| Crystal | Symmetry | System | Theory | Remark | Result |
|---|---|---|---|---|---|
| tetragonal LaBiOS2 | - | mobile holes (h⁺) | r²SCAN with spin–orbit coupling | The undoped crystal's own electrons and holes change the coefficient by 10 μV/K or more up to 10¹⁸ per cm³ at 600 K and up to 10¹⁹ at 900 K, and the second set's often at heavier doping and lower temperature too. Those values, of which some even have their sign reversed, hang on the gap, and on giving electrons and holes the same relaxation time. r2SCAN usually makes a gap too narrow. HSE06 gives these bands a gap of 0.68 eV | Seebeck coefficient at 300 K and a carrier concentration of 1e+18 cm⁻³ 500 uV/K; Seebeck coefficient at 300 K and a carrier concentration of 1e+19 cm⁻³ 302 uV/K; Seebeck coefficient at 300 K and a carrier concentration of 1e+20 cm⁻³ 107 uV/K; Seebeck coefficient at 300 K and a carrier concentration of 1e+21 cm⁻³ 31 uV/K |
| Y5IrGe2 | Pnma | - | r2SCAN | - | DOS at the Fermi level 0.73 per eV per atom |
| Mn2O3F | Cmcm | - | r²SCAN+U | - | width of the fully spin-polarized energy window below the VBM 0.31 eV; fully spin-polarised energy range at the bottom of the conduction band 1.88 eV |
| Li2RhSi2 | R-3m | - | r2SCAN | - | Rh 4d PDOS at E_F (states/eV/Rh atom) 0.24; Si 3p PDOS at E_F (states/eV/Si atom) 0.34 |
| Tl3PO4 | P63 | - | r2SCAN | without LO-TO splitting | highest phonon wavenumber at q = 0 (without LO–TO splitting) 1010 cm⁻¹ |
| Ba3YTi2O9 | P-3m1 | - | r2SCAN | - | electron occupation of the 2p subshell per oxygen atom 5.0; oxygen 2p band centre (filled states only, Fermi level at zero) -1.81 eV |
| BaLa2O4 | Fd-3m | vacancy on the O sublattice, at the chemical potential limit most favorable to the defect | r²SCAN with HSE06 band edges | further charges may be stable | formation energy (charge +2, Fermi level at VBM) -5.69 eV; formation energy (charge +1, Fermi level at VBM) -3.04 eV; formation energy (charge 0, Fermi level at VBM) 0.99 eV |
| GdPdSn | Pnma | - | r2SCAN | - | ρλ product along the least favorable axis 30.0 ×10⁻¹⁶ Ω m² |
| Cr4Al11 | P-1 | pressure: 8 GPa | SOGGA | doubtful: the cells may differ in a second way, such as a distortion that only some of them made, so their differences needn't come from the stated change | total magnetic moment per atom 0.0 Bohr magnetons per atom |
| Nb3NiN | Cmcm | - | r2SCAN | - | total magnetic moment per atom 0.1 Bohr magnetons per atom |
| bilayer with Cu2WS4 on top of Bi2Se3 | - | - | r²SCAN+rVV10 | - | interlayer binding energy 12.38 meV/Å^2; van der Waals gap 3.22 angstrom |
| BaSr3O4 | Cmmm | Li on Sr's site, site 4f at 0.25 0.25 0.5 | r²SCAN with HSE06 band edges | - | emission linewidth at 300 K for electron capture by the 0 charge state 0.52 eV |
| C24H32CuN4O6 | P-1 | - | r²SCAN+rVV10 | - | heat of formation -0.3 eV per atom |
| BaSrLuSi2O2S4F3 | P-4m2 | - | an estimate of Ce³⁺'s light (PBEsol ΔSCF and a learned potential's force constants) | - | estimated Stokes shift for trivalent cerium 0.21 eV; estimated bandwidth of each component of the Ce³⁺ emission doublet at 300 K 182 meV |
| Cs3Rb3MnCl8 | R-3m | - | r²SCAN+U+rVV10 | - | magnetisation μ_0M 0.10 T |
| Mg4LaCePtCu | Amm2 | - | PBEsol | - | total magnetic moment per atom 0.1 Bohr magnetons per atom |
| barium yttrium tantalate (Ba2YTaO6) | Fm-3m | vacancy on the Y sublattice, at the chemical potential limit most favorable to the defect | r²SCAN with HSE06 band edges | The perfect crystal gains by a distortion that a defect or a carrier set off in another calculation, so it is probably unstable at 0 K, and these numbers are for the undistorted form | defect formation enthalpy with the Fermi energy at midgap 0.29 eV |
| cadmium bromide (CdBr2) | P63mc | - | r²SCAN and r²SCAN+rVV10 | - | largest electro-optic tensor element r_ij 0.32 pm/V; maximum n³r 2.28 pm/V; largest n³r divided by the dielectric constant along the field 0.41 pm/V |
| Cd3HgSe2Te2 | Amm2 | - | r2SCAN | - | heat of formation -0.5 eV per atom |
| FrSb2Se4 | P-1 | - | r²SCAN+rVV10 | - | volume per atom 32 Å³/atom |
| Mg8PdGa2 | C2/m | - | r2SCAN | - | bulk modulus K 51 GPa |
| Ca6O5F | C2/m | - | r2SCAN | - | interband contribution to ε_2 at 0.5 eV 1.1; interband contribution to ε_2 at 0.75 eV 0.45; interband contribution to ε_2 at 1 eV 0.30; interband contribution to ε_2 at 1.25 eV 0.20; interband contribution to ε_2 at 1.5 eV 0.12; interband contribution to ε_2 at 2 eV 0.15 |
| La2Fe3B5 | C2 | - | r2SCAN | - | computed VBM–CBM gap 0.0 eV |
| TiMo2C2 | C2/c | - | r2SCAN | - | C11 471 GPa; C12 117 GPa; C13 175 GPa; C22 415 GPa; C23 138 GPa; C33 454 GPa |
| Sr2Au2AsPO8 | Amm2 | - | PBEsol | - | volume per atom 15 Å³/atom |
| Ba8RhPtAu2 | P2/m | - | r2SCAN | - | average Bader volume of Ba 42.8 Å^3; average Bader volume of Rh 47.7 Å^3; average Bader volume of Pt 49.1 Å^3; average Bader volume of Au 53.8 Å^3 |
| niobium oxynitride (NbON) | Fdd2 | - | r2SCAN | - | energy above hull (E_hull) 71 meV/atom; energy of cohesion 6.60 eV per atom; density 6.30 g cm⁻³ |
| Ba4Li3AgP4 | Imm2 | - | r2SCAN | - | min. optical phonon freq. at Γ (imag. as negative) 64.46 cm⁻¹ |
| BaB4S7 | Pmn21 | - | r2SCAN | - | principal component of the electric field gradient at the barium site 2.62 ×10²¹ V/m²; barium electric field gradient (EFG) asymmetry parameter 0.44; absolute value of the nuclear quadrupole coupling constant of barium 14.9 MHz; highest NQR transition frequency for Ba 7.70 MHz |
| zinc blende gallium phosphide | - | vacancy on the P sublattice paired with a H interstitial defect | HSE06 | v_P–H_i can rearrange into a lower defect | metastable (2+/1+) level relative to the valence band maximum 1.06 eV; metastable (2+/1+) level's depth below the conduction band minimum 1.18 eV; metastable (1+/0) level relative to the valence band maximum 0.61 eV; metastable (1+/0) level's depth below the conduction band minimum 1.63 eV |
| Sc4In2GaN7 | R3m | - | r²SCAN+D3(BJ)-ATM | - | heat of formation -1.3 eV per atom |
| C5H5CoN7O2 | P21/c | - | HSE06 | - | computed VBM–CBM gap 3.3 eV |